DFT results

* VNi2Pt2 (space group C2/m, No. 12): r2SCAN electric field gradient (EFG) Vzz at vanadium nuclei 1.90 ×10²¹ V/m², ηQ(V) 0.10, unsigned quadrupole coupling constant (QCC) of V 2.38 MHz, V NQR frequency ν_NQR (highest line) 0.511 MHz, electric field gradient (EFG) Vzz at nickel nuclei -1.62 ×10²¹ V/m², ηQ(Ni) 0.92
* TlInS2 (space group P6_3/mmc, No. 194): HSE06 calculated direct band gap 1.92 eV [measured: TlInS2 (monoclinic layered, C2/c): smallest direct gap 2.28 eV (300 K, optical measurements)]
* La4Ni2InB6 (space group R-3m, No. 166): r2SCAN bare conduction-electron plasma energy Ep 2.20 eV, energy of the lowest plasmon mode 14.08 eV, opaque-surface solar absorptance α_sol 48 %, visible light transmission (VLT) through a 10 nm film 18 %, width of the hyperbolic region 0.00 eV, mean imaginary dielectric constant ε₂ due to interband transitions at wavelengths of 800 to 2500 nm 29
* Co2RuGaC (space group P4/mmm, No. 123): r2SCAN fractional change in magnetic moment per fractional change in volume 2.32, bulk modulus −V(∂P/∂V) 224 GPa
* Cu2NiO2 (space group C2/c): r²SCAN+U average volume per atom 12.5 Å3/atom
* BaSrYCu4O8 (space group Amm2, No. 38): r2SCAN average Bader charge of Ba 1.56 e, average Bader charge of Sr 1.63 e, average Bader charge of Y 2.24 e, average Bader charge of Cu 1.11 e, average Bader charge of O -1.23 e
* MnCo2CuN (space group P4/mmm, No. 123): HSE06 average volume per atom 11.4 Å3/atom
* RbLaW2O8 (space group C2/m, No. 12), at 300 kelvin: r2SCAN a-axis κph within one 100 nm crystallite 1.8 W m-1 K-1, grain-interior phonon thermal conductivity parallel to b at 100 nm grain size 1.8 W m-1 K-1, grain-interior phonon thermal conductivity parallel to c at 100 nm grain size 1.9 W m-1 K-1